First-principles data

Compound & Space group & System & Method & Remark & Result & lab value \\
\hline
RbIn$_2$Br$_6$ & P-4 & - & r2SCAN+rVV10 & - & formation energy -1.19 eV per atom & - \\
Y2NiIr6 & R-3m & - & DFT (r2SCAN) & - & density 15.10 g/cm³; energy above competing phases 12 meV/atom; cohesive energy 6.76 eV/atom; states at Fermi level 0.78 per eV per atom & - \\
ordered LiBr$_{0.25}$Cl$_{0.75}$ & Pm-3m & - & DFT (r2SCAN) & - & formation energy -1.97 eV per atom & - \\
Ag$_2$BC$_2$ & I4/mmm & - & DFT-LDA & - & volume 11.8 Å³ per atom & - \\
Cu$_3$AlGa$_2$O$_6$ & C2/m & - & DFT-LDA & doubtful & hole mass (harmonic mean over directions) 1.494 m_e & - \\
TaNbB2 & P4/mmm & - & BLYP & doubtful: it includes the strain energy of another functional's geometry & formation energy -0.60 eV per atom & - \\
Ga2TeSe & P-3m1 & sheet, 2 layers & PET-OMat-S+D3(BJ) (machine-learned potential) & - & cleavage energy 0.27 J/m² & - \\
Ni$_2$Al & P-3m1 & - & DFT (r2SCAN) & - & density 7.05 g/cm³; energy above competing phases 149 meV/atom; cohesive energy 4.66 eV/atom; states at Fermi level 0.54 per eV per atom & - \\
KNa2PdBi4 & P4/nmm & - & the learned potential PET-MAD, at its own relaxed structure and not DFT's & - & volume in a learned potential, at its own relaxed structure 30.27 Å³ per atom; formation energy in a learned potential, at its own relaxed structures -0.340 eV per atom; energy above rivals in a learned potential, at its own relaxed structures 58 meV per atom & - \\
KAuO$_2$ & Cmcm & temperature: 300 & DFT (r2SCAN) & - & lattice thermal conductivity in its best direction at 300 K by the Boltzmann equation in r2SCAN 12.72 W/(m K); lattice thermal conductivity in r2SCAN at 300 K in the worst direction 1.40 W/(m K); ratio of the lattice thermal conductivity in r2SCAN at 300 K in the best direction to that in the worst 9.1; mean lattice thermal conductivity with one isotope of each element at 300 K by the Boltzmann equation in r2SCAN 5.53 W/(m K); mean width of the phonons, as a share of their frequency, in r2SCAN at 300 K 3.0 %; share of the lattice thermal conductivity that is tunnelling between modes at 300 K by the Boltzmann equation in r2SCAN 4 % & - \\
rhombohedral BiFeO$_3$ & - & - & r2SCAN+U & - & density 8.30 g/cm³; energy above competing phases 4 meV/atom & density 8.4 g/cm³ \\
GaTaO$_4$ & I4$_1$md & - & r2SCAN+rVV10 & - & computed band gap 2.93 eV & GaTaO4 (P2/c): band gap 4.61 eV (powder, diffuse reflectance) \\